Within DFT (r2SCAN), VCrC [P3m1, #156] is found to have a V 3d PDOS at EF (states/eV/V atom) of 0.73, a Cr 3d PDOS at EF (states/eV/Cr atom) of 0.82 and a C 2p PDOS at EF (states/eV/C atom) of 0.053. C₁₀H₉BrO₂ [P1̄, #2] was studied in r2SCAN+rVV10 shifted to the HSE06 gap, where its calculated absorption threshold measured from the band-gap energy equals 0.07 eV, its direct optical absorption onset E_onset at 10 μm⁻¹ equals 2.92 eV, its direct contribution to the absorption coefficient at 589 nm equals 0.00 per μm and its η_max of an ideal 0.5 μm thick solar cell (direct transitions only) equals 5.8 %. Ru₂Al₃ [I4/mmm, #139] was studied in PET-MAD-S 1.6 (machine-learned potential), where its lowest ω_opt(Γ) (< 0 if imaginary) equals 153.2 cm-1. Interstitial Sb in Sb2O3 [Pccn] was studied in r2SCAN with HSE06 band edges, where its transition level ε(3+/+) measured from the VBM equals 1.95 eV, its transition level ε(3+/+) measured down from the CBM equals 1.25 eV, its transition level ε(+/3-) measured from the VBM equals 2.09 eV and its transition level ε(+/3-) measured down from the CBM equals 1.10 eV. Within DFT (r2SCAN), TiNiRuPt [Pmmm, #47] is found to have a Pt 5d orbital occupancy per atom of 8.9 and a barycentre of the filled part of the Pt 5d band referenced to the Fermi energy of -4.16 eV. BiMgGaS4 [Imma] was studied in DFT (r2SCAN), where its V/N equals 22.3 A^3/atom. Ba₂CaAl₂As₄ [C2/m, #12] was studied in r2SCAN+rVV10, where its Vzz(Ba) equals -2.99 ×10²¹ V/m², its EFG asymmetry parameter η at the Ba site equals 0.05, its magnitude of the Ba quadrupole coupling constant equals 17.1 MHz, its highest-frequency Ba NQR line equals 8.54 MHz, its Vzz(Ca) equals 3.81 ×10²¹ V/m² and its EFG asymmetry parameter η at the Ca site equals 0.03. Within r2SCAN with HSE06 band edges, an In antisite on the Bi site in Bi₃In₅S₁₂ [C2/m, #12] (4i site at (0.45, 0, 0.29)) (remark: further charges may be stable) is found to have a ZPL energy for hole capture by the -2 charge state of 1.66 eV, an E_rel (h⁺ capture at q = -2) of 0.45 eV, a mean phonon energy ħω for hole capture at q = -2 of 22 meV, a Huang–Rhys factor (lower bound) for hole capture in the -2 charge state of 20.2, a classical energy barrier for hole capture by multiphonon emission at charge -2 of 0.81 eV and a vertical emission energy for radiative hole capture by the -2 state of 1.20 eV. Within DFT (r2SCAN), LaScRuGe₂ [I4̄m2, #119] (remark: metallic, and in good metals electrons carry most of the heat) is found to have a K/G of 2.20, a longitudinal sound velocity of 4.92 km/s, a speed of sound (transverse waves) of 2.62 km/s, an average sound velocity of 2.93 km/s, a θD of 319 K and a minimum lattice thermal conductivity of 0.76 W/(m·K). V2Pd9Sb [P4/mmm] was studied in DFT (r2SCAN), where its bandgap calculated with spin–orbit coupling (SOC) equals 0.00 eV. Within DFT (r2SCAN), the (110) surface of Ba4HfTi3O12 [I4mm] (ending in half a plane of O over Ba2Ti2O2, from the bulk band edges) is found to have a surface electron affinity (EA) of 3.45 eV. Measurements on CsPbF3 (R3c) find a volume of 21.84 Å³/atom (diffraction). caesium lead fluoride (CsPbF₃) [R3c, #161] was studied in DFT (r2SCAN), where its V/N equals 22.1 A^3/atom. Within DFT (r2SCAN), LaBiO₂Te [I4mm, #107] is found to have a calculated spin-orbit-corrected direct band-gap energy of 0.90 eV. PHS₂ [Pna2₁, #33] was studied in hybrid DFT (HSE06), where its calculated bandgap equals 3.48 eV. DyMn₆Sn₆ (101̄0) [P6/mmm, #191] (top layer DyMn₂Sn₂, then 2 Sn and, on the other side, top layer 2 Sn, then 4 Mn) was studied in DFT (r2SCAN), where its averaged surface energy E_surf equals 0.93 J m-2 and its mean tensile surface stress averaged over in-plane directions equals 0.7 N/m. Within DFT (r2SCAN), PdTiO₄ [Cmmm, #65] is found to have a rigidity modulus of 85.4 GPa, a Young's modulus E of 229 GPa, a Poisson ratio of 0.34, a crystallographic density Dx of 5.74 g/cm3, a hydrostatic bulk modulus of 234 GPa and a universal anisotropy index (5G_V/GR + KV/KR − 6) of 7.4.